DFT results

r2SCAN gives Cu2SO4 [C2/c] a bulk elastic modulus of 31 GPa.
r2SCAN+rVV10 predicts that NaAuI6 (sodium gold iodide) [P-1] has a bulk elastic modulus of 9 GPa.
PET-OMat-S (machine-learned potential) predicts that the Hf-Rh-Pd-Al compound Hf3Rh2PdAl3 [P-62m] has a bulk elastic modulus of 141 GPa.
r2SCAN gives the Ti-Pt-Zn compound Ti2Pt2Zn [P4/mbm] a bulk elastic modulus of 172 GPa.
r2SCAN predicts that Sc6SbS5 [C2/m] has a bulk elastic modulus of 96 GPa.
In experiments on HfC (Fm-3m), the bulk modulus is 243 GPa (rock salt, single crystal, from measured single-crystal elastic constants). RPA predicts that rock-salt HfC [Fm-3m] (on the r2SCAN structure) has a bulk elastic modulus of 244 GPa.
PBEsol predicts that ordered Mg0.25Hg0.75Se [P-43m] has a bulk elastic modulus of 50 GPa.
Measurements on Tl2Ba2CaCu2O8 (I4/mmm) find a bulk modulus of 120 GPa (adiabatic). r2SCAN predicts that Tl-2212 (Tl-2212) has a bulk elastic modulus of 94 GPa.
r2SCAN gives the Pt-Be compound Pt8Be [I4/mmm] a bulk elastic modulus of 263 GPa.
rev-vdW-DF2 predicts that ordered BiSeI0.5Cl0.5 [P3m1] (superlattice period 1 + 1) has a bulk elastic modulus of 23 GPa.
r2SCAN predicts that the Sc-Zr-Ru-Rh compound ScZrRuRh [P4mm] has a bulk elastic modulus of 166 GPa.
r2SCAN+rVV10 gives BiSb3S6 [P21/m] a bulk elastic modulus of 32 GPa.
r2SCAN gives eta2-CuAl [C2/m] a bulk elastic modulus of 127 GPa.
r2SCAN predicts that the V-Mo compound V3Mo5 [Im-3m] has a bulk elastic modulus of 250 GPa.
r2SCAN gives AgMg2(PO4)2 [I4cm] a bulk elastic modulus of 76 GPa.
r2SCAN predicts that Mg3In2Se6 (magnesium indium selenide) [Cc] has a bulk elastic modulus of 33 GPa.
Experimentally, Ge3N4 (Fd-3m) has a bulk modulus of 296 GPa (γ). B3LYP gives spinel germanium nitride a bulk elastic modulus of 231 GPa.
r2SCAN+D3, Reuss's bound, as under hydrostatic pressure gives Cs2W3O9(TeO3) [P63] a bulk elastic modulus of 50 GPa.
r2SCAN gives K4Fe2O5 [P21/c] a bulk elastic modulus of 53 GPa.
r2SCAN gives CrMn2CuN (chromium manganese copper nitride) [P-4m2] a bulk elastic modulus of 130 GPa.
r2SCAN gives the Gd-Fe-Ga compound GdFe6Ga6 [Immm] a bulk elastic modulus of 125 GPa.
r2SCAN gives ZrAs [P213] a bulk elastic modulus of 129 GPa.
HSE06 gives Ba3Au2Cd2As4 [P-3m1] a bulk elastic modulus of 53 GPa.
In the lab, La2Zr2O7 (Fd-3m) shows a bulk modulus of 168 GPa (powder, synchrotron XRD in a diamond anvil cell). r2SCANh predicts that lanthanum zirconate [Fd-3m] has a bulk elastic modulus of 174 GPa.